Computed values

When wurtzite aluminum phosphide is calculated with rVV10, the V/N is 21 Å³/atom.

We ran PET-OMAD-S (machine-learned potential) on Ge2Si (I41/amd) (+2% biaxial strain in the (001) plane) and found that its V/N is 22 Å³/atom.

When TiW3Al2C2 (P3m1) is calculated with PET-OMat-S (machine-learned potential), the V/N is 13 Å³/atom.

Experimentally, Na2GeO3 (Cmc21) has a volume of 13.78 Å³/atom (diffraction). When Na2GeO3 (Ama2) is calculated with r²SCAN+rVV10, the V/N is 17 Å³/atom.